Compound, Symmetry, Case, observed, Theory, Remark, Result
ScNi4Si3, "P4/mmm, no. 123", -, -, r²SCAN, -, average volume per atom 13.1 Å^3/atom
calcium tungsten oxide, "P21/c, no. 14", -, -, r²SCAN, -, average Bader volume of Ca 12.0 Å³; average Bader volume of W 8.7 Å³; average Bader volume of O 14.1 Å³
barium tin oxide, "P4/mmm, no. 123", "neutral O-site vacancy (site 1 of 2), referenced to the elemental phases, 30 atoms per supercell, biaxial ε_∥ = -3% in (001)", -, r2SCAN+D3(BJ), doubtful: it includes the strain energy of another functional's geometry, formation energy 4.56 eV
YIrSi3, I4mm, -, -, r²SCAN, -, shear modulus μ 66 GPa; Young's modulus of elasticity 170 GPa
C8H7N3O4, "P-1, no. 2", -, -, r2SCAN+rVV10, -, average Bader volume of C 8.0 Å³; average Bader volume of H 3.5 Å³; average Bader volume of O 17.5 Å³; average Bader volume of N 14.8 Å³
Y2AgF7, "R-3m, no. 166", hole transport, -, r2SCAN+SOC, "The holes are so heavy that they may hop rather than move in bands, which the calculation assumes", thermopower at 600 K for a doping level of 1e+18 cm⁻³ 804 uV/K; thermopower at 600 K for a doping level of 1e+19 cm⁻³ 606 uV/K; thermopower at 600 K for a doping level of 1e+20 cm⁻³ 408 uV/K; thermopower at 600 K for a doping level of 1e+21 cm⁻³ 218 uV/K
RuInSe4, "P21/c, no. 14", -, -, PBEsol, -, average volume per atom 21.4 Å^3/atom
cubic PrHg(100) on top of cubic CsPbBr3(100), -, -, -, r2SCAN+rVV10 with HSE06 band edges, this method failed a lab check: a barrier's change between two metals on one substrate; 4f levels left out, p-type Schottky barrier 0.980 eV
Pd3CoPtNi5, "Pm, no. 6", biaxially strained by +3% in the (001) plane, -, r²SCAN, -, magnetization M 0.75 Bohr magnetons per atom
L12 PtNi3, "Pm-3m, no. 221", -, -, PBEsol, -, electronic DOS in a window of about ±0.4 eV centered on the Fermi energy 1.506 states/eV per atom; DOS spin polarization near E_F -50.38 %; largest atomic spin magnetic moment 0.709 Bohr magnetons
CuMnInTe3, "Cm, no. 8", "(010) face, top layer CuMnInTe3, then CuMnInTe3, from the bulk band edges", -, HSE06, -, surface electron affinity 3.85 eV
Bi2Sn3Te2S4, "R-3m, no. 166", -, -, HSE06+SOC, -, a-axis electrical conductivity per relaxation time σ/τ of the undoped material at 300 K 0.15 ×10¹⁸ per Ω m s; a-axis electrical conductivity per relaxation time σ/τ of the undoped material at 600 K 1.4 ×10¹⁸ per Ω m s; a-axis electrical conductivity per relaxation time σ/τ of the undoped material at 900 K 3.7 ×10¹⁸ per Ω m s
Rb2In2(Te4O10)(TeO3)2, P-1, -, -, vdW-DF3-opt2, -, formation energy -1.40 eV atom⁻¹
EuZnGe, "P63/mmc, no. 194", -, -, r²SCAN, -, average net Bader charge per Eu atom 1.35 e; average net Bader charge per Zn atom -0.16 e; average net Bader charge per Ge atom -1.18 e
Ca5Ga2Sn, "I4/mcm, no. 140", -, -, r²SCAN, -, log-log slope of magnetic moment versus volume 0.36; bulk modulus (K) 33.6 GPa
Y2Ir5InGa2, "P4/mbm, no. 127", -, -, r²SCAN, -, n(In 5p) per atom summed over filled states 2.2; occupied In 5p band centre relative to E_F -3.27 eV; n(Ga 4s) per atom summed over filled states 1.1; occupied Ga 4s band centre relative to E_F -7.81 eV; n(Ga 4p) per atom summed over filled states 2.2; occupied Ga 4p band centre relative to E_F -3.87 eV
potassium chloride, -, -, static permittivity = 4.84 (tabulated), r2SCAN+rVV10, -, static dielectric constant ε_0 4.5
BaPd6Ag6, "Immm, no. 71", -, -, r²SCAN, -, DOS at the Fermi level 0.35 per eV per atom
wurtzite aluminum antimonide, -, -, "AlSb (cubic, F-43m): formation enthalpy = -50.2 kJ/mol (298 K)", HSE06+D3, -, formation energy -0.17 eV atom⁻¹
AgCrF7, "Pnma, no. 62", "(010) face, top layer 2 F, then AgCrF3", -, r²SCAN, -, depth of empty surface states below the conduction band minimum 0.15 eV; scalar surface stress ½ Tr f (positive if tensile) 0.1 N/m
CdZnGeS4, "I-4, no. 82", -, -, HSE06, -, theoretical direct band gap 3.04 eV; theoretical E_g (with SOC) 3.01 eV
Cs3RuO3, "Cmcm, no. 63", -, -, r2SCAN+rVV10 shifted to the HSE06 gap, -, "long-wavelength refractive index 1.94; ε_∞ 3.78; index of refraction at 589 nm 2.04; birefringence Δn at long wavelengths 0.048; optical birefringence at 589 nm 0.082; E_onset (direct absorption, α = 1/μm) 2.42 eV"
Cu(PF6)F, Imma, -, -, r²SCAN, -, average volume per atom 12.9 Å^3/atom
thallium hexafluoroarsenate, "R-3, no. 148", "ε_biax = +3% in the (11-20) plane, all other strains zero", -, r²SCAN, -, lowest zone-center optical phonon frequency (negative if imaginary) 32.29 cm⁻¹; one-third of the trace of the high-frequency dielectric tensor 2.279; n_∞ (orientational average) 1.510